| Element | First electron affinity (kJ/mol) |
|---|---|
| Dy | 1.5 |
| Te | 190 |